First-principles data

crystal  space group  case  measured  method  remark  result
cubic ZnTe (110)/tetragonal CdSnP2 (101) junction  -  -  -  r2SCAN+rVV10 with HSE06 band edges  -  valence offset (film less substrate) -0.04 eV; conduction offset (film less substrate) 0.80 eV
cubic Ti3AlC (100)/orthorhombic Ag2GeS3 (110) interface  -  -  -  r2SCAN+rVV10  this method failed a lab check: work of separation  work of separation 2.92 J/m²
C54 TiSi2  Fddd  +1.6% biaxial strain in the (100) plane  -  r2SCAN  -  longest distance from Ti to its first shell of neighbours 2.829 Å; strain normal to the (100) plane -0.492 %
BiSe2  C2/m  -  -  r2SCAN+rVV10  -  hole mass (along b) 0.28 m_e; hole mass (at 16° from the normal to the ab plane) 0.32 m_e; hole mass (at 16° from a) 1.9 m_e
CaYCuSe2S  Cmcm  holes  -  HSE06 + spin-orbit coupling  -  Seebeck coefficient at 900 K (doping 1e+18 per cm³) 655 μV/K; Seebeck coefficient at 900 K (doping 1e+19 per cm³) 458 μV/K; Seebeck coefficient at 900 K (doping 1e+20 per cm³) 272 μV/K; Seebeck coefficient at 900 K (doping 1e+21 per cm³) 130 μV/K
Ag2MnCr2S6  C2/m  -  -  r2SCAN  -  energy above hull 35 meV/atom; cohesive energy 3.79 eV/atom; density 4.18 g/cm³
C15H13FN2O3  P-1  -  -  r2SCAN+rVV10  -  mean Bader charge (C) 0.26 e; mean Bader charge (H) 0.18 e; mean Bader charge (O) -1.25 e; mean Bader charge (N) -0.90 e; mean Bader charge (F) -0.70 e
Al2Se5  C2/m  n-type conduction  -  r2SCAN + spin-orbit coupling  -  Seebeck coefficient at 900 K (doping 1e+18 per cm³) -631 μV/K; Seebeck coefficient at 900 K (doping 1e+19 per cm³) -433 μV/K; Seebeck coefficient at 900 K (doping 1e+20 per cm³) -239 μV/K; Seebeck coefficient at 900 K (doping 1e+21 per cm³) -58 μV/K
HfZr2TiO  P4/mmm  -  -  r2SCAN  -  plasma frequency 4.50 eV; rms Fermi velocity 3.78 ×10⁵ m/s; resistivity times mean free path 9.86 ×10⁻¹⁶ Ω m²; lowest plasma frequency 4.19 eV; highest plasma frequency 4.66 eV; resistivity times mean free path along best axis 9.33 ×10⁻¹⁶ Ω m²
Sc4RuCu2  R-3m  -  -  r2SCAN  -  absorption of a small sphere in water (400 to 700 nm) 17 μm²/μm³; absorption of a small sphere in water (700 to 1350 nm) 7.8 μm²/μm³
zeta-Ti4N3  -  -  -  r2SCAN with the coupling to phonons  -  Sommerfeld coefficient γ in r2SCAN, with any correction for spin-orbit coupling 11.27 mJ/(mol K²)
BaRh2Sb2  P4/nmm  -  -  r2SCAN  -  electrons per atom (filled shells, Sb 5p) 3.5; band centre from the Fermi level (filled shells, Sb 5p) -3.43 eV
Ga4PAs2Sb  I-4  -  -  PBEsol  -  volume 23 Å³ per atom
TbErAg2Se4  Cmm2  Mg at the Er position, in the growth regime where the defect forms most readily  -  r2SCAN with HSE06 band edges  -  formation energy with Fermi level at valence band top (charge 0) 0.73 eV; formation energy with Fermi level at valence band top (charge -1) 0.76 eV
Tl2HfBr5Cl  I4mm  -  -  r2SCAN+rVV10  -  electron density of states mass 1.7 m_e; effective density of conduction states at 300 K 5.7e+19 per cm³; distance to the next conduction band 0.04 eV; hole mass 1.2 m_e; hole density of states mass 4.0 m_e; effective density of valence states at 300 K 2e+20 per cm³
Ba6PtS5  C2/m  holes  -  r2SCAN + spin-orbit coupling  The holes are so heavy that they may hop rather than move in bands, which the calculation assumes  Seebeck coefficient at 300 K (doping 1e+18 per cm³) 743 μV/K; Seebeck coefficient at 300 K (doping 1e+19 per cm³) 545 μV/K; Seebeck coefficient at 300 K (doping 1e+20 per cm³) 347 μV/K; Seebeck coefficient at 300 K (doping 1e+21 per cm³) 151 μV/K
Cs2NpF6  P-3m1  -  -  r2SCAN+U  -  site moments (Np) 2.58 μB
AlIrBr6  C2  -  -  r2SCAN+rVV10  -  energy of formation -0.8 eV per atom
CdZnTe2 (001) contacted by Sc3Si5  -  -  -  r2SCAN with HSE06 band edges  this method failed a lab check: a barrier's change between two contacts on one III–V crystal; this method failed a lab check: a barrier's change between two nitrides or other such compounds on Si or Ge  electron barrier 0.17 eV; hole barrier 1.31 eV
CaMgIn4S8  R3m  n-type conduction  -  HSE06 + spin-orbit coupling  -  Seebeck coefficient at 300 K (doping 1e+18 per cm³) -252 μV/K; Seebeck coefficient at 300 K (doping 1e+19 per cm³) -93 μV/K; Seebeck coefficient at 300 K (doping 1e+20 per cm³) -24 μV/K
HfWO4  I4_1md  -  -  HSE12s  doubtful  computed smallest direct gap 1.129 eV
hexagonal Zr (10-11)/orthorhombic As2SO6 (001) interface  -  -  -  r2SCAN+rVV10  -  shortest distance across 1.96 Å; interface dipole 0.283 eV
alpha-Li3N  -  -  volume 11.36 Å³/atom (diffraction)  PBE0  -  volume 11 Å³ per atom
Mn2FeGe  P4/mmm  -  -  PBEsol+SOC  -  density of states within about 0.2 eV of the Fermi level 0.646 states/eV per atom; largest spin moment on one atom 2.014 μB; largest orbital moment on one atom, in size 0.049 μB